Within r²SCAN, Hf4Rh7Sn6 in Im-3m is found to have a mean atomic volume of 18.1 Å³ per atom.
O1-NiO2 in P-3m1 was studied in r2SCAN+D3(BJ), where its mean atomic volume equals 9.8 Å³ per atom.
BaZrPd2Sb2 in P-3m1, trigonal (under biaxial strain of -1.5% in the (0001) plane) was studied in MACE-MPA-0 (machine-learned potential), where its mean atomic volume equals 24.8 Å³ per atom.
Within r²SCAN, PtZn2Ge in P63/mmc, hexagonal is found to have a mean atomic volume of 15.9 Å³ per atom.
Within r2SCAN+rVV10, vacancy-ordered double perovskite rubidium hafnium chloride is found to have a mean atomic volume of 28.0 Å³ per atom.
Within LDA, Ti3TaRu3Co in P4mm, tetragonal (remark: doubtful) is found to have a mean atomic volume of 13.7 Å³ per atom.
LiTiGa6 in P4/mmm was studied in r²SCAN, where its mean atomic volume equals 15.5 Å³ per atom.
zinc selenide (ZnSe) in P6422, hexagonal was studied in HSEsol, where its mean atomic volume equals 20.1 Å³ per atom. Measurements on ZnSe (F-43m) find a volume of 22.55 Å³/atom (diffraction).
MnCuAu in I4mm, tetragonal was studied in r²SCAN, where its mean atomic volume equals 14.7 Å³ per atom.
Ce2Pt2Pb in P4/mbm, tetragonal was studied in r²SCAN, where its mean atomic volume equals 24.1 Å³ per atom.
Within r2SCAN+rVV10, Y8Ge3PTe4 in R-3m, rhombohedral is found to have a mean atomic volume of 27.0 Å³ per atom.
Zr8C3Bi2N3 in P-3m1 was studied in r²SCAN, where its mean atomic volume equals 15.4 Å³ per atom.
Within PBEsol+SOC, ScLiZnAl in F-43m is found to have a mean atomic volume of 15.7 Å³ per atom.
Within r²SCAN, Ca2CoGa4Ge2 in I4/mmm, tetragonal is found to have a mean atomic volume of 18.9 Å³ per atom.
TlScSe2 in P63/mmc, hexagonal was studied in r2SCAN+rVV10, where its mean atomic volume equals 25.6 Å³ per atom.
NbIrP in Pnma, orthorhombic was studied in r²SCAN, where its mean atomic volume equals 14.4 Å³ per atom.
Within PET-OMat-S (machine-learned potential), Zn4InGaO7 in P63/mmc, hexagonal (+2% uniaxial strain parallel to [1-100]) is found to have a mean atomic volume of 12.4 Å³ per atom.
TiCr4B10 in P-6m2 was studied in r²SCAN, where its mean atomic volume equals 7.9 Å³ per atom.
RuNiIr in I4mm, tetragonal was studied in r2SCAN+rVV10, where its mean atomic volume equals 12.7 Å³ per atom.
RbBa2Os3O12 in R-3m, rhombohedral was studied in r²SCAN, where its mean atomic volume equals 14.4 Å³ per atom.
Al3PAs2 in Cmc21 was studied in PET-OMat-S (machine-learned potential), where its mean atomic volume equals 22.6 Å³ per atom.
Within r2SCAN+U, Li3CrF6 in Pna21, orthorhombic is found to have a mean atomic volume of 9.9 Å³ per atom.
Th2Ni17-type Lu2Co17 was studied in r²SCAN, where its mean atomic volume equals 12.3 Å³ per atom.
Ag2Be17S18 in P-421m, tetragonal was studied in r²SCAN, where its mean atomic volume equals 14.7 Å³ per atom.
Bi2InTe3 in C2/m was studied in r2SCAN+rVV10, where its mean atomic volume equals 43.3 Å³ per atom.
Pb3Ge5Se2Te6 in Cm was studied in PET-OMat-S (machine-learned potential), where its mean atomic volume equals 30.2 Å³ per atom.
Within r²SCAN, LaPt3As in P4/nmm, tetragonal is found to have a mean atomic volume of 19.3 Å³ per atom.
Within PBEsol, BaCa3O4 in Cmmm (at 1.5 GPa) is found to have a mean atomic volume of 15.2 Å³ per atom.
CdZn3Se3Te in Cm was studied in r²SCAN, where its mean atomic volume equals 25.6 Å³ per atom.
Within PBEsol, Cu3AgIn in Cm, monoclinic (at a pressure of 10 GPa) is found to have a mean atomic volume of 13.4 Å³ per atom.
Within r²SCAN, Cs2InBiI6 in R-3 is found to have a mean atomic volume of 49.4 Å³ per atom.
InGeO in Cmme, orthorhombic was studied in r²SCAN, where its mean atomic volume equals 20.1 Å³ per atom.